According to hybrid DFT (HSE06), Cs2KPd3F12 (space group C2) has a computed bandgap of 2.31 eV.
At the r²SCAN-L level, Hf2Zr2C2SeS (space group P-6m2) (P-6m2 chemical order, 37% hetero-pairs) shows a computed bandgap of 0.00 eV.
According to hybrid DFT (HSE06), SrLaCuAlO5 (space group Pbcm) has a computed bandgap of 2.86 eV.
At the hybrid DFT (HSE06) level, Ru3Co3CuNi (space group Pmm2) shows a computed bandgap of 0.00 eV.
According to DFT (r2SCAN), diamond cubic tin (uniaxially strained by +1.6% along [001]) has a computed bandgap of 0.00 eV. Experiment gives unstrained Sn (Fd-3m) a band gap of 0 eV (at an unstated temperature).
According to PBEsol+DMFT, WNbSi2 (space group P4mm) has a computed bandgap of 0.00 eV.
According to hybrid DFT (HSE06), Li2PbRh2O6 (space group C2/m) has a computed bandgap of 2.23 eV.
According to HSE06+D3(BJ), BiIn2ScTe6 (space group Cm) has a computed bandgap of 0.59 eV.
According to DD-r²SCANH, 2H-tin disulfide ([0001]–[11-20] shear strain: +3.6%) has a computed bandgap of 2.49 eV. In the lab, SnS2 (P-3m1) shows a band gap of 2.28 eV (single crystal, p-type, halogen-free vapor transport, 5% excess sulfur).
According to DFT (r2SCAN), Fe3NiRh6 (space group P21/m) has a computed bandgap of 0.00 eV.
According to hybrid DFT (HSE06), CdZr(AsO4)2 (space group C2/m) has a computed bandgap of 4.78 eV.
According to r²SCAN+rVV10, Li4Tb3DyTe8 (space group R-3m) (remark: 4f levels left out) has a computed bandgap of 1.18 eV.
According to PBEsol+SOC, Ir8CoRu (space group P4/m) has a computed bandgap of 0.00 eV.
According to hybrid DFT (HSE06), BaPb (space group P-1) (on the lattice of BaGa) has a computed bandgap of 0.00 eV.
At the DFT (r2SCAN) level, SiSSe (space group Cc) shows a computed bandgap of 3.15 eV.
According to DFT (PBEsol), ordered AlAs0.875Sb0.125 (space group P-4m2) has a computed bandgap of 0.98 eV.
According to DFT (PBEsol), CsTlCu2Br3Cl (space group P1) (+2.4% equibiaxial strain in (001), other strain components zero) has a computed bandgap of 2.55 eV.
At the DFT (r2SCAN) level, Ce5Am3N8 (space group R-3m) shows a computed bandgap of 0.00 eV.
At the hybrid DFT (HSE06) level, GdPoCl (space group P4/nmm) shows a computed bandgap of 0.89 eV.
At the DD-PBE0 level, Ba2Sc2O5 (space group P4/mmm) shows a computed bandgap of 3.62 eV.
At the r²SCAN+rVV10 level, Na2SrNpBr8 (space group P2/m) shows a computed bandgap of 1.15 eV.
At the hybrid DFT (HSE06) level, ScAgSi2 (space group P4/nmm) shows a computed bandgap of 0.00 eV.
According to r²SCAN+U, KTl2PuBr6 (space group P21/c) has a computed bandgap of 2.02 eV.
At the hybrid DFT (HSE06) level, HgCdTeS (space group R3m) (remark: without spin-orbit coupling) shows a computed bandgap of 0.31 eV.
According to HSE06+D3, GeSe2 (space group P-3m1) has a computed bandgap of 0.31 eV. When GeSe2 (amorphous) is measured, the optical gap is 2.25 eV.
At the DFT (r2SCAN) level, CuAgAuZn3 (space group P21/m) shows a computed bandgap of 0.00 eV.
According to hybrid DFT (HSE06), Fe3InO6 (space group Pc) has a computed bandgap of 3.48 eV.
According to DFT (r2SCAN), Na3VOS3 (space group Cmc21) has a computed bandgap of 2.18 eV.
At the r²SCAN+rVV10 level, C15H14O7 (space group P21) shows a computed bandgap of 3.36 eV.
According to hybrid DFT (HSE06), YSc3O6 (space group Ia-3) has a computed bandgap of 5.41 eV.
At the HSE06+D3 level, CaMn2O8 (space group P-3m1) (remark: doubtful: it relaxed to a cell whose proportions differ from the given one's by over 8%) shows a computed bandgap of 3.12 eV.
At the GW (G₀W₀@HSE06) level, C15H26O3S (space group P1) shows a computed bandgap of 7.46 eV.